Computed values

r2SCAN+rVV10 gives Tl2PbGe2S6 (C2/c) a cell volume per atom of 26 Å³ per atom.

r²SCAN predicts that cubic sodium cadmium fluoride Na3Cd4F12 (Im-3) has a cell volume per atom of 15 Å³ per atom.

r²SCAN gives trigonal Zr3CN2 (P-3m1) a cell volume per atom of 12 Å³ per atom.

r²SCAN gives Hf2NbN3 (C2/m) a cell volume per atom of 11 Å³ per atom.

GGA-PBEsol gives orthorhombic V-Cu compound V5Cu (Cmmm) a cell volume per atom of 13 Å³ per atom.

r2SCAN+U predicts that CuCrMo2O8 (P-1) has a cell volume per atom of 15 Å³ per atom.

r²SCAN gives monoclinic DyCrGeO5 (C2/c) a cell volume per atom of 12 Å³ per atom.

r²SCAN gives monoclinic LuCrO4Cl (C2/m) a cell volume per atom of 15 Å³ per atom.

TM gives rhombohedral vanadium palladium nitride V2PdN (R-3m) a cell volume per atom of 12 Å³ per atom.

r2SCAN+rVV10 predicts that triclinic C13H7Cl2N2O2 (P-1) has a cell volume per atom of 11 Å³ per atom.

r2SCAN+rVV10 gives YAgSb (F-43m) a cell volume per atom of 25 Å³ per atom.

DFT-LDA gives trigonal ZrSnS2Te2 (P3m1) a cell volume per atom of 25 Å³ per atom.

r2SCAN+D3(BJ)-ATM predicts that Ruddlesden–Popper Sr3Ti2O7 (I4/mmm) (+0.8% (001) biaxial strain) has a cell volume per atom of 13 Å³ per atom. When unstrained Sr3Ti2O7 (I4/mmm) is measured, the volume is 12.92 Å³/atom (diffraction).

r²SCAN predicts that Sc2CdN (Pmmn) has a cell volume per atom of 17 Å³ per atom.

r²SCAN gives orthorhombic scandium aluminum boride ScAlB4 (Cmmm) a cell volume per atom of 9 Å³ per atom.

optB88-vdW gives 1T-HfTe2 (P-3m1) a cell volume per atom of 32 Å³ per atom.